Simulation summary

| Compound | Space group | System | Theory | Remark | Result | experiment |
|---|---|---|---|---|---|---|
| Sn2Be2As3P | C2 | - | r2SCAN | - | lattice vibrational free energy at 50 K 47 meV/atom; lattice vibrational free energy at 100 K 44 meV/atom; lattice vibrational free energy at 200 K 29 meV/atom; lattice vibrational free energy at 600 K -107 meV/atom; lattice vibrational free energy at 1000 K -314 meV/atom | - |
| ZnAu5Ba | I-4m2 | - | MACE-MPA-0 (machine-learned potential) | - | volume per atom 21.1 Å^3/atom | - |
| Zn16MgY2 | R3m | - | r2SCAN | - | volume per atom 15.7 Å^3/atom | - |
| RhYC2 | Amm2 | -1% uniaxial deformation along [010] | PBEsol | - | electronic density of states near the Fermi level (within about 0.2 eV) 0.207 states/eV per atom; energy difference ΔE with respect to the unstrained lattice 0.905 meV/atom; uniaxial normal stress (compression negative) -2.261 GPa | - |
| Na4Fr4Te3Se | I4mm | - | r2SCAN | - | volume per atom 40.2 Å^3/atom | - |
| VZn2N3 | Cmc21 | - | r2SCAN | - | C44 58.9 GPa; C55 61.3 GPa; C66 64.5 GPa | - |
| ScMg11Hg | C2/m | - | r2SCAN | - | density 2.91 g cm⁻³; E_compound − E_competing phases 75 meV/atom; atomisation energy per atom 1.81 eV/atom; total density of states (TDOS) at EF 0.39 per eV per atom | - |
| Ga2PdZr | P4/mmm | - | r2SCAN | - | unscreened free-carrier plasma energy ħω_p 5.55 eV; lowest of the three principal unscreened plasma energies 5.04 eV; lowest plasmon energy 14.84 eV; −ε1/ε2 at 633 nm 0.05; total solar absorptance of an opaque surface 42 %; visible transmittance T_vis at a film thickness of 10 nm 31 % | - |
| AuAg5F8 | I-4 | - | HSE06 | - | ion-clamped dielectric constant 3.46; RI 1.86; birefringence Δn 0.139; below-gap reflectance 0.090; electronic polarizability 21.1 Å³ per formula unit | - |
| alpha-Zn2BaAs2 | Pnma | - | r2SCAN, harmonic | - | highest phonon frequency calculated with r2SCAN 229 cm⁻¹; r2SCAN ω_min at q-points doubling the primitive cell (< 0 if imaginary) 33.1 cm⁻¹; upper-to-lower edge frequency ratio of the lowest phonon band gap (r2SCAN, 1 if no gap) 1 | - |
| CaSrCs2I2Br4 | I4/mmm | - | PBEsol | - | theoretical energy band gap 4.03 eV | - |
| Ruddlesden-Popper Ba2SnO4 | I4/mmm | +2% uniaxial strain along [110] | HSE06 | - | theoretical lowest direct bandgap 4.696 eV; median energy of optical excitations 10.43 eV; energy difference ΔE with respect to the unstrained lattice 2.870 meV/atom; uniaxial normal stress (compression negative) 3.054 GPa | - |
| NaNbS2 | P63/mmc | electrons | HSE06+SOC | - | thermoelectric power at 900 K and a carrier density of 1e+18 cm⁻³ -707 uV/K; thermoelectric power at 900 K and a carrier density of 1e+19 cm⁻³ -536 uV/K; thermoelectric power at 900 K and a carrier density of 1e+20 cm⁻³ -340 uV/K; thermoelectric power at 900 K and a carrier density of 1e+21 cm⁻³ -154 uV/K | - |
| PtAg5 | Cmmm | - | HSEsol | - | theoretical energy band gap 0.00 eV | - |
| Ca3SrGe2O8 | Pm | - | rigid-ion Morse (force field) | without LO-TO splitting | ω_max(Γ) 779 cm⁻¹ | - |
| Al4SrO7 | Pmn21 | at 300 kelvin | r2SCAN | - | median MFP of heat-carrying phonons 2.2 nm; median speed of heat-carrying phonons 2.1 km s⁻¹; κ-weighted median phonon relaxation time 1.1 ps | - |
| Hf2Ru5GeB2 | P4/mbm | - | r2SCAN | - | volume per atom 13.2 Å^3/atom | - |
| Pnma SrHfO3(010) on P4mm PbTiO3(100) | - | - | r2SCAN+rVV10 with HSE06 band edges | - | ΔEv (SrHfO3 relative to PbTiO3) -1.22 eV; ΔEc (SrHfO3 relative to PbTiO3) 1.66 eV | - |
| Au5Zr | C2/m | - | r2SCAN | - | Re(ε) at 633 nm 3.6; Im(ε) at 633 nm 14 | - |
| Ca2Al3 | Fdd2 | - | r2SCAN | - | C44 29.7 GPa; C55 31.9 GPa; C66 50.7 GPa | - |
| Pt2Rh2Ti3 | C2/m | - | r2SCAN | - | minimum Ti–Rh interatomic distance 2.57 angstrom; minimum Ti–Pt interatomic distance 2.62 angstrom | - |
| Ag7In2Ga2Sn | Cmmm | Pt substituting for Ag (next to 8 Ag and 4 Sn), 1 in 14 | r2SCAN | - | substitutional energy -0.45 eV | - |
| La3AlSe6 | Cmc21 | - | r2SCAN+rVV10 | - | C44 18.2 GPa; C55 17.6 GPa; C66 19.6 GPa | - |
| Cu3Pt12Rh | P4/mmm | - | r2SCAN | - | volume per atom 14.6 Å^3/atom | - |
| chalcopyrite MgSiAs2 | I-42d | - | sX-LDA | - | theoretical widest band gap in the vicinity of the Fermi level 1.538 eV; theoretical HOMO-LUMO gap 1.538 eV | optical gap 1.83 eV (at an unstated temperature) |
| PuCe2N4 | Pbam | - | r2SCAN | - | formation energy relative to the convex hull 0.0 meV/atom; atomisation energy per atom 5.87 eV/atom; density 9.08 g cm⁻³; SOC-corrected formation energy -1.570 eV/atom | - |
| AlRhCrTi | F-43m | - | r2SCAN | - | ratio of absorption cross-section to particle volume for a small sphere suspended in water at wavelengths of 400 to 700 nm 10 μm²/μm³; ratio of absorption cross-section to particle volume for a small sphere suspended in water at wavelengths of 700 to 1350 nm 2.8 μm²/μm³ | - |
| ZnLi2F4 | R-3 | - | HSE06 | - | theoretical Eg (direct) 7.70 eV | - |
| SnSe2 | R-3m | p-type carriers | r2SCAN+SOC | The undoped crystal's own electrons and holes change the coefficient by 10 μV/K or more up to 10¹⁹ per cm³ at 600 K and up to 10²⁰ at 900 K, and the second set's often at heavier doping and lower temperature too. Those values, of which some even have their sign reversed, hang on the gap, and on giving electrons and holes the same relaxation time. r2SCAN usually makes a gap too narrow. HSE06 gives these bands a gap of 0.95 eV | thermoelectric power at 600 K and a carrier density of 1e+18 cm⁻³ 168 uV/K; thermoelectric power at 600 K and a carrier density of 1e+19 cm⁻³ 574 uV/K; thermoelectric power at 600 K and a carrier density of 1e+20 cm⁻³ 396 uV/K; thermoelectric power at 600 K and a carrier density of 1e+21 cm⁻³ 201 uV/K | - |
| HfLiKTe3 | P21/m | - | r2SCAN+rVV10 | - | number of 3p electrons per potassium atom in filled states 6.0; K 3p-band center vs. VBM (occupied states) -14.17 eV; number of 5d electrons per hafnium atom in filled states 2.7; number of 5s electrons per tellurium atom in filled states 1.8; Te 5s-band center vs. VBM (occupied states) -10.60 eV; number of 5p electrons per tellurium atom in filled states 4.8 | - |
| CrTlK2Br6 | P21/c | - | r2SCAN+U+rVV10 shifted to the HSE06 gap | - | theoretical offset of the absorption onset above the band gap 0.03 eV; energy at which direct absorption first reaches 10 per micrometre 2.67 eV; α_dir(589 nm) 0.00 per μm; η_max of an ideal 0.5 μm thick solar cell (direct transitions only) 9.3 % | - |
| C12H12Br2N2Zn | P-1 | - | r2SCAN+rVV10 | - | C11 18.7 GPa; C12 15.4 GPa; C13 13.6 GPa; C22 26.3 GPa; C23 12.4 GPa; C33 17.7 GPa | - |